Calculated properties

DFT-r2SCAN predicts that LaBiI2Cl (P-3m1) has a calculated E$_{g}$ of 0.00 eV.
DFT-HSE06 predicts that KNaSn$_{2}$Br$_{6}$ (R3) has a calculated direct gap E$_{g}$^dir of 2.80 eV.
r2SCAN+rVV10 predicts that W$_{4}$S$_{5}$Se$_{3}$ (P3m1) ((0001) plane strained biaxially by -0.5%) has a calculated E$_{g}$^dir of 1.150 eV.
GW (G0W0 from PBE) predicts that HgF2 (Fm-3m) has a calculated E$_{g}$^dir of 2.669 eV.
DFT-r2SCAN predicts that Tl$_{2}$CuScCl$_{6}$ (Fm-3m) has an atomic volume of 24.8 Å³/atom.
r2SCAN+rVV10 predicts that MgGa2Te4 (Pmn21) has a calculated direct gap E$_{g}$^dir of 1.07 eV.
DFT-r2SCAN gives tetragonal TlReO$_{4}$ (element: O) an average O 1s screening shift of 1.36 eV.
DFT-r2SCAN predicts that Zn$_{4}$AlSbTe$_{4}$ (I-4) has a mass density of 5.29 g/cc, a decomposition energy (negative if stable) of 41 meV per atom and an E$_{coh}$ per atom of 2.58 eV per atom.
DFT-r2SCAN gives BaCoMnOSe$_{2}$ (P2$_{1}$/m) a mass density of 5.09 g/cc, a decomposition energy (negative if stable) of 18 meV per atom and an E$_{coh}$ per atom of 4.53 eV per atom.
DFT-PBE gives MnO2 (P-3m1) a calculated direct gap E$_{g}$^dir of 0.64 eV. Experimentally, MnO2 (β, P42/mnm) has a band gap of 0.26 eV.
DFT-r2SCAN predicts that LuIrIn5 (P4/mmm) has a G-modulus of 35 GPa and a Young modulus of 92 GPa.
DFT-PBE predicts that zinc blende MgTe has a m$_{e}$* of 0.17 m₀.
DFT-r2SCAN gives UPSe (P4/nmm) (remark: the magnetic order is undecided) a max. atomic moment of 2.28 μB, a spontaneous magnetization of 0.44 T, an absolute spin polarisation at the Fermi level of 78 % and an energy gain of the FM state over the most stable alternative spin configuration of 1 meV per magnetic atom. Experiment gives UPSe (P4/nmm) an ordered moment of 1.35 μB (for U, 4 K, neutron powder diffraction). Experiment gives UPSe (I4/mmm) a saturation moment per atom of 0.3433 μB (5 K, spontaneous moment from easy-axis magnetisation).
DFT-PBEsol gives Th$_{3}$CdN (Pm-3m) a heat of formation of -0.69 eV per atom.
PBE+U gives NiFeO(AsO$_{4}$) (C2/c) a heat of formation of -1.50 eV per atom.
r2SCAN+rVV10 gives SnF$_{4}$ (I4/mmm) a mass density of 5.11 g/cc, a decomposition energy (negative if stable) of -556 meV per atom and an E$_{coh}$ per atom of 4.08 eV per atom. As measured, it has a density of 4.78 g/cm³ (292 K) and a cohesive energy of 3.69 eV per atom (heats of formation).